First ionisation energy
- iridium: 8.97 eV
- platinum: 8.96 eV
- gold: 9.23 eV
- mercury: 10.44 eV
- thallium: 6.11 eV
- lead: 7.42 eV
- bismuth: 7.29 eV
- polonium: 8.42 eV
- astatine: 9.32 eV
- radon: 10.75 eV